DFT results

At the r2SCAN meta-GGA level, cubic Ti₄C₃N in Pm3̄m, #221 shows a G of 210 GPa, an elastic modulus (E) of 502 GPa, a ν of 0.19, a mass per unit volume of 5.04 g cm⁻³, a modulus of hydrostatic compression of 274 GPa and a universal elastic anisotropy index of 0.00.

According to r2SCAN+U, monoclinic Cu₂CoSiO₅ in C2/m, #12 has a G of 44 GPa and an elastic modulus (E) of 118 GPa.

At the r2SCAN+rVV10 level, rhombohedral Y₂BiTe in R3̄m, #166 shows a G of 36.3 GPa, an elastic modulus (E) of 91.6 GPa, a ν of 0.26, a mass per unit volume of 7.10 g cm⁻³, a modulus of hydrostatic compression of 63.6 GPa and a universal elastic anisotropy index of 1.8.

According to r2SCAN meta-GGA, trigonal Mn₂C in P3̄1m, #162 has a G of 65 GPa.

At the r2SCAN meta-GGA level, cubic Ti₆Pt₇Al₁₆ in Fm3̄m, #225 shows a G of 76 GPa and an elastic modulus (E) of 196 GPa.

According to r2SCAN meta-GGA, rhombohedral magnesium ferrite in R3̄m, #166 has a G of 44 GPa and an elastic modulus (E) of 117 GPa. Experimentally, MgFe2O4 (alloy, Fd-3m) has a shear modulus of 80.1 GPa (ultrasonics at 300 MPa).

At the r2SCAN+rVV10 level, monoclinic C₁₁H₁₁Br₂N₂Sb in P2₁/m, #11 shows a G of 5.3 GPa, an elastic modulus (E) of 13.9 GPa, a ν of 0.31, a mass per unit volume of 2.34 g cm⁻³, a modulus of hydrostatic compression of 11.0 GPa and a universal elastic anisotropy index of 2.8.

According to r2SCAN+rVV10, rhombohedral Y₂CuSe in R3̄m, #166 has a G of 36 GPa and an elastic modulus (E) of 92 GPa.

At the r2SCAN meta-GGA level, rhombohedral Y₂RuZn₃ in R3̄m, #166 shows a G of 48.6 GPa, an elastic modulus (E) of 126 GPa, a ν of 0.29, a mass per unit volume of 7.25 g cm⁻³, a modulus of hydrostatic compression of 101 GPa and a universal elastic anisotropy index of 0.65.

At the r2SCAN+rVV10 level, orthorhombic TaI₂Cl₂ in Immm, #71 shows a G of 11.9 GPa, an elastic modulus (E) of 29.5 GPa, a ν of 0.24, a mass per unit volume of 5.57 g cm⁻³, a modulus of hydrostatic compression of 16.6 GPa and a universal elastic anisotropy index of 1.7.

According to r2SCAN meta-GGA, Ca4Zn3 in R-3m has a G of 17.8 GPa, an elastic modulus (E) of 44.1 GPa, a ν of 0.24, a mass per unit volume of 3.05 g cm⁻³, a modulus of hydrostatic compression of 28.6 GPa and a universal elastic anisotropy index of 0.06.

According to r2SCAN meta-GGA, cubic Ni₃CrTe₄ in P4̄3m, #215 has a G of 20.8 GPa, an elastic modulus (E) of 54.0 GPa, a ν of 0.29, a mass per unit volume of 6.74 g cm⁻³, a modulus of hydrostatic compression of 43.7 GPa and a universal elastic anisotropy index of 0.10.

At the r2SCAN meta-GGA level, rhombohedral Sc₄CoPt₂ in R3̄m, #166 shows a G of 48.4 GPa, an elastic modulus (E) of 127 GPa, a ν of 0.31, a mass per unit volume of 7.87 g cm⁻³, a modulus of hydrostatic compression of 111 GPa and a universal elastic anisotropy index of 0.40.

At the r2SCAN meta-GGA level, monoclinic Bi₇Ir₃O₁₈ in Cm, #8 shows a G of 51.4 GPa, an elastic modulus (E) of 130 GPa, a ν of 0.27, a mass per unit volume of 9.90 g cm⁻³, a modulus of hydrostatic compression of 82.9 GPa and a universal elastic anisotropy index of 1.3.

At the r2SCAN+rVV10 level, monoclinic NaSb in P2₁/c, #14 shows a G of 11.1 GPa, an elastic modulus (E) of 28.7 GPa, a ν of 0.30, a mass per unit volume of 4.12 g cm⁻³, a modulus of hydrostatic compression of 23.6 GPa and a universal elastic anisotropy index of 0.49. As measured, it has a density of 4.03 g/cm³ (X-ray).

At the r2SCAN+rVV10 level, half-Heusler ScNiBi shows a G of 63 GPa and an elastic modulus (E) of 157 GPa.